First-principles data

As measured, SY (Fm-3m) has a shear modulus of 48.88 GPa (single crystal, isotropic average of ultrasonic single-crystal elastic constants), a Young's modulus of 125.5 GPa (single crystal, isotropic average of ultrasonic single-crystal elastic constants), a C11 of 250 GPa, a C12 of 20 GPa and a C44 of 30 GPa. Calculations on NaCl-type SY with PBEsol yield an average DOS within approximately ±0.4 eV of the Fermi level of 0.415 states/eV per atom, a Voigt–Reuss–Hill shear modulus of 47.31 GPa, a Young's modulus (Voigt–Reuss–Hill average) of 123.3 GPa, a stiffness matrix element C11 of 264.9 GPa, a stiffness matrix element C12 of 23.95 GPa and a stiffness matrix element C44 of 22.29 GPa.
With rev-vdW-DF2, we obtain for Pt3PdGeSi3 (Pm) an average DOS within approximately ±0.4 eV of the Fermi level of 0.252 states/eV per atom.
With PBEsol, we obtain for FeB-type SiTi an average DOS within approximately ±0.4 eV of the Fermi level of 0.420 states/eV per atom.
With RPBE, we obtain for Ag3O4 (P21/c, #14) (remark: doubtful) an average DOS within approximately ±0.4 eV of the Fermi level of 0.415 states/eV per atom.
With vdW-DF2, we obtain for Ge2HfTi (Amm2, #38) (remark: doubtful: this method may have relaxed the cell to another structure than the given one) an average DOS within approximately ±0.4 eV of the Fermi level of 0.545 states/eV per atom.
Calculations on B2 ZrRu (Pm-3m) with SCAN yield an average DOS within approximately ±0.4 eV of the Fermi level of 0.301 states/eV per atom.
With LAK, we obtain for P2Pd2Sr (Fmmm, #69) an average DOS within approximately ±0.4 eV of the Fermi level of 0.366 states/eV per atom.
With LDA, we obtain for FeCoB2 (Pmn21) an average DOS within approximately ±0.4 eV of the Fermi level of 0.713 states/eV per atom, a spin polarisation in the vicinity of the Fermi level of -49.16 % and a maximum local spin moment of 1.104 μB.